Calculated properties

| Crystal | Space group | System | experiment | Functional | Result |
|---|---|---|---|---|---|
| distorted perovskite SrHfS<sub>3</sub> | - | wavelength: 355, thickness: 2000, diameter: 80, bias: 5, gap: HSE06, bands: semilocal | - | a photodiode's simulation (drift-diffusion, with HSE06's gap and AMSET on r2SCAN's bands) | photodiode bandwidth 1.85 GHz; quantum efficiency at 355 nm 100 %; bandwidth-efficiency product 1.85 GHz; saturation current density 344.9 A/cm² |
| tetragonal Cr<sub>3</sub>Al<sub>4</sub> | No. 139 | -0.8% (001) biaxial strain | - | SCAN+rVV10 | density of states within about 0.2 eV of the Fermi level 0.330 states/eV per atom; spin polarisation near the Fermi level -21.62 %; largest spin moment on one atom 2.199 μB |
| rhombohedral Y<sub>6</sub>WO<sub>12</sub> | No. 148 | - | - | r2SCAN | lattice thermal conductivity along a at 300 K by the Boltzmann equation in r2SCAN 4.06 W/(m K); lattice thermal conductivity along b at 300 K by the Boltzmann equation in r2SCAN 4.06 W/(m K); lattice thermal conductivity along c at 300 K by the Boltzmann equation in r2SCAN 5.41 W/(m K); free path beyond which half of the heat is carried at 300 K by the Boltzmann equation in r2SCAN 41.8 nm; mean lattice thermal conductivity with one isotope of each element at 300 K by the Boltzmann equation in r2SCAN 4.51 W/(m K); share of the heat-carrying phonons' scattering that is by four-phonon collisions at 300 K by the Boltzmann equation in r2SCAN 8.7 % |
| TaMn<sub>2</sub> Laves phase | - | - | - | r2SCAN | shear modulus 115 GPa; Young's modulus 262 GPa |
| monoclinic C<sub>13</sub>H<sub>15</sub>CuN<sub>3</sub>O<sub>5</sub> | No. 7 | - | - | HSE06 | calculated least direct gap 3.99 eV |
| A15 Mo3Ga | Pm-3n | - | volume = 15.05 Å³/atom (2 K, diffraction) | PBE | volume 15.3 Å³/atom |
| monoclinic Sc<sub>2</sub>PtSi<sub>2</sub> | No. 12 | - | - | HSE06 | sizes of the largest moments within atomic spheres (Sc) 0.22 μB |
| Co3NiAs12 | R-3 | - | - | r2SCAN | electrons per atom (filled shells, Co 3d) 7.9; band centre from the Fermi level (filled shells, Co 3d) -2.61 eV; electrons per atom (filled shells, Ni 3d) 8.7; band centre from the Fermi level (filled shells, Ni 3d) -3.28 eV; electrons per atom (filled shells, As 4s) 1.7; band centre from the Fermi level (filled shells, As 4s) -11.66 eV |